At the DFT-r2SCAN level, the (10-11) surface of epsilon-NiIn in P6/mmm (ending in 2 Ni over In) shows a work function of 4.43 eV.
According to DFT-r2SCAN, the hafnium cobalt germanide Hf2CoGe in #38 has a field gradient Vzz (Co) of -2.81 ×10²¹ V/m², a field gradient's asymmetry (Co) of 1, a quadrupole coupling size (Co) of 28.5 MHz, a highest NQR line (Co) of 5.46 MHz, a field gradient Vzz (Ge) of -0.42 ×10²¹ V/m² and a field gradient's asymmetry (Ge) of 0.22.
Measurements on Ta2C (P-3m1) find a volume of 13.77 Å³/atom (293 K, diffraction). At the PET-OMat-S (machine-learned potential) level, anti-CdI2-type Ta2C shows a volume of 13.9 Å³/atom.
According to r²SCAN with HSE06 band edges, a native O interstitial (O_i) in sillenite-type Bi12SiO20 (optimal growth conditions for forming the defect) (remark: further charges may be stable) has a formation energy with Fermi level at valence band top (charge +2) of 0.46 eV, a formation energy with Fermi level at valence band top (charge +1) of 1.58 eV, a formation energy with Fermi level at valence band top (charge 0) of 2.32 eV, a formation energy with Fermi level at valence band top (charge -1) of 3.79 eV and a formation energy with Fermi level at valence band top (charge -2) of 5.21 eV.
At the r²SCAN+rVV10 level, a (11-2) slab of CaYGaGeO6 in #7 shows a surface energy of 1.64 J/m2.
At the r²SCAN+rVV10 level, the cesium sodium cerium sulfide CsNaCeS3 in #11 shows an electron density of states mass of 27 m_e, an effective density of conduction states at 300 K of 3.5e+21 per cm³, a distance to the next conduction band of 0.00 eV, a hole mass of 4.0 m_e, a hole density of states mass of 3.5 m_e and an effective density of valence states at 300 K of 1.6e+20 per cm³.
As measured, unstrained GaP (F-43m) has an electronic permittivity of 9.1 (optical dielectric constant) and a refractive index of 3.31 (visible). According to DFT-r2SCAN, wurtzite GaP in P63mc (-0.75% biaxial strain in the (10-10) plane) has a lowest optical phonon at the zone centre (negative if imaginary) of 79.88 cm⁻¹, a mean electronic relative permittivity of 9.148 and a long-wavelength refractive index (mean over directions) of 3.025.
According to DFT-r2SCAN, intermetallic Mg6ZnAl in #187 has a states at the Fermi level of 0.35 per eV per atom.
At the r²SCAN with HSE06 band edges level, a substitutional Br impurity at the S site (BrS) in potassium niobium sulfide KNbS2 in #194 (optimal growth conditions for forming the defect) shows a formation energy with Fermi level at valence band top (charge +1) of 2.42 eV, a formation energy with Fermi level at valence band top (charge 0) of 3.27 eV and a formation energy with Fermi level at valence band top (charge -1) of 4.57 eV.
According to DFT-r2SCAN, intermetallic Ti5Co4Au in #123 has a log moment slope with log volume of 1.79 and a hydrostatic bulk modulus of 157 GPa.
At the PBEsol+DMFT level, a substitutional Sn impurity at the In site (SnIn) in Ni3Sn-type Ti3In (1/6 substitution) shows a largest lasting moment of a d shell in the paramagnet of 0.242 μB and a largest instantaneous moment of a d shell of 1.693 μB.
According to DFT-HSE06, the Ge-vacancy pair (GeSi–VSi) in 4H-SiC (remark: Ge_Si–v_Si(0) can rearrange into a lower defect; Ge_Si–v_Si can rearrange into a lower defect; another spin is within 0.1 eV) has a net spin moment (charge 0) of 0 μB.
At the DFT-r2SCAN level, MgNiRhZn in F-43m shows an elastic constant (C11) of 198 GPa, an elastic constant (C12) of 121 GPa and an elastic constant (C44) of 95.1 GPa.
At the r²SCAN+SOC level, intermetallic YPt2Cu in #139 shows a volume of 16.9 Å³/atom.
According to DFT-r2SCAN, the yttrium rhodium silicide Y2RhSi3 in #191 has an electrons per atom (filled shells, Y 4d) of 2.1, a band centre from the Fermi level (filled shells, Y 4d) of -2.68 eV, an electrons per atom (filled shells, Rh 4d) of 8.5, a band centre from the Fermi level (filled shells, Rh 4d) of -2.75 eV, an electrons per atom (filled shells, Si 3p) of 3.0 and a band centre from the Fermi level (filled shells, Si 3p) of -3.49 eV.
At the DFT-r2SCAN level, Cu4Au4In in I4/m (remark: metallic, and in good metals electrons carry most of the heat) shows a bulk over shear modulus of 5.38, a longitudinal sound speed of 3.40 km/s, a transverse sound speed of 1.31 km/s, a mean sound speed of 1.49 km/s, a Debye temperature of 177 K and a minimum lattice thermal conductivity of 0.54 W/(m K).